Calculated properties

formula; space group; case; theory; remark; result; experiment
InS; P63/mmc; -; hybrid DFT (HSE06); -; calculated least direct gap 1.46 eV; InS (orthorhombic, Pnnm): smallest direct gap 2.58 eV (single crystal, 10 K, optical absorption)
hexagonal La3PtAl3Ge2; P-62m; -; DFT (r2SCAN); -; "wavelength (dip in reflectance) 440 nm; reflectance (dip in reflectance) 51 %"; -
tetragonal ordered In0.5Al0.5P; I-42d; In vacancy defect (VIn), in the growth limit that most favours this defect; r²SCAN with HSE06 band edges; further charges may be stable; "formation energy with Fermi level at valence band top (charge +3) 1.37 eV; formation energy with Fermi level at valence band top (charge +2) 2.04 eV; formation energy with Fermi level at valence band top (charge +1) 2.55 eV; formation energy with Fermi level at valence band top (charge 0) 4.22 eV; formation energy with Fermi level at valence band top (charge -1) 4.76 eV; formation energy with Fermi level at valence band top (charge -2) 5.96 eV"; -
cubic NaCl(100)/cubic ErNiSb(100) stack; -; -; r²SCAN+rVV10; -; "work of separation 0.454 J/m²; shortest distance across 2.36 Å; interface dipole -1.43 eV"; -